DFT results

AuCa2LiP2 in P-6m2, hexagonal / r2SCAN+rVV10 / formation energy: -1.08 eV per atom
GaInBP3 in Imm2, orthorhombic / DFT (PBEsol) / lowest optical phonon at the zone centre (negative if imaginary): 66.41 cm⁻¹ / mean lattice thermal conductivity at 300 K: 23.29 W/(m K) / mean lattice thermal conductivity at 300 K with a single isotope of each element: 23.67 W/(m K)
Ni2Co (100) surface in C2/m, monoclinic, 6.0 Å film / DFT (PBEsol) / net magnetic moment: 1.01 μB per atom
SnAg2Cu in Fm-3m, cubic / DFT (PBEsol) / volume: 17.0 Å³ per atom
FeNiNa2O4 in P-1, triclinic / r2SCAN+U / density: 4.56 g/cm³ / energy above competing phases: 9 meV/atom
ScAuRb2Cl6 in Fm-3m, cubic / r2SCAN+rVV10 / net magnetic moment: 0.00 μB per atom
PbMgBa in P4/nmm, tetragonal / r2SCAN meta-GGA / net magnetic moment: 0.00 μB per atom
2H-copper gallium oxide / DFT (PBEsol) / volume: 10.9 Å³ per atom [expt.: CuGaO2 (R-3m): volume = 11.32 Å³/atom (diffraction)]